SiC [P-6m2]; DFT-r2SCAN; density of states within about 0.2 eV of the Fermi level 0.268 states/eV per atom; mean Fermi velocity 11.36 10⁵ m/s
InVTe4 [#187]; PBE+D3(BJ) (remark: doubtful); density of states within about 0.2 eV of the Fermi level 0.845 states/eV per atom
Pd3Be [#121]; DFT-r2SCAN; spin polarisation of the current, negative for the minority spin 0.0 %; lowest plasma frequency of any direction 3.26 eV; highest plasma frequency of any direction 3.38 eV; resistivity times mean free path 22.3 10⁻¹⁶ Ω m²; resistivity times mean free path, along the best axis 18.9 10⁻¹⁶ Ω m²; resistivity times mean free path, along the worst axis 24.6 10⁻¹⁶ Ω m²
SrAl4 [#139]; DFT-PBEsol; density 2.990 g/cm³; mean distance to the nearest neighbour 2.777 Å; lattice constant a 4.403 Å; lattice constant c 11.20 Å; mean distance from the Al site to its first shell of neighbours 2.659 Å [experiment: density = 2.948 g/cm³ (X-ray density), a = 4.46 Å (BaAl4 type (D1_3), X-ray diffraction)]
BaZrN2 [#129]; r²SCAN+rVV10; density 5.89 g/cm³; energy above competing phases -135 meV/atom; cohesive energy 6.05 eV/atom
CaMg2Sb2 [#164], -1.5% (0001) biaxial strain; DFT (LDA); hole mass (harmonic mean over directions) 0.212 m_e; energy relative to the unstrained cell 4.313 meV/atom; mean in-plane stress, positive in tension -1.731 GPa
Be11C4N2 [#12]; r²SCAN+rVV10; shear modulus 85 GPa; Young's modulus 217 GPa
Er2Ir6B [#225]; DFT-PBE (remark: 4f moments left out); net moment 0.00 μB per atom
rhombohedral aluminum carbide [#166], at p = 20 GPa; DFT-PBEsol; mean electron mass 0.34 electron masses
Bi2FeCrO6 [Pc]; r²SCAN+U; energy of formation -1.69 eV per atom
NaNb2O4 [#25], non-spin-polarized; DFT-r2SCAN; volume 13.0 Å³ per atom
MnVO3 [#9]; r²SCAN+rVV10; volume 10.1 Å³ per atom
LuMgPt [P-62m]; DFT-r2SCAN; density 10.79 g/cm³; energy above competing phases 12 meV/atom; cohesive energy 4.92 eV/atom; states at Fermi level 0.64 per eV per atom
ordered Sc0.25Al0.75N [#31]; DFT-r2SCAN; density 3.35 g/cm³; energy above competing phases 111 meV/atom; cohesive energy 5.90 eV/atom
La2FeReO8 [I-4]; r²SCAN+U; net moment 0.00 μB per atom
TiSSe [#156]; PBE+D3(BJ); volume 19.3 Å³ per atom
ordered In0.25Al0.75As [#215]; HSE06@PBE; calculated smallest direct gap 2.085 eV
TiAl (titanium aluminide) [#62]; DFT-r2SCAN; energy of formation -0.43 eV per atom [experiment: TiAl (P4/mmm): formation enthalpy = -72.81 kJ/mol]
Li2Co2(PO4)(P2O7) [#8], element: Li; r²SCAN+U; energy above rivals once emptied of Li 89 meV per atom
Be center in AlN; VASP (PBE+U); level above the valence edge 1.078 eV; barrier to hole capture 0.0676 eV; log10 of the hole capture coefficient -5.03 cm³/s; DLTS peak temperature 437 K
Ni2CrO5 [#141]; r²SCAN+U; largest altermagnetic splitting 0.29 eV; mean altermagnetic splitting 0.064 eV; lead of the best altermagnetic order over the best other 23.0 meV per magnetic atom
ordered Rb0.25Li0.75I [#221]; HSE06@PBE; calculated band gap 4.29 eV
NaAuS2 [Amm2], no spin; DFT-HSE06; volume 23.5 Å³ per atom
Hf3S5Te [#146], two-dimensional crystal, layer number N = 1; PBE+D3(BJ); cleavage energy 0.37 J/m²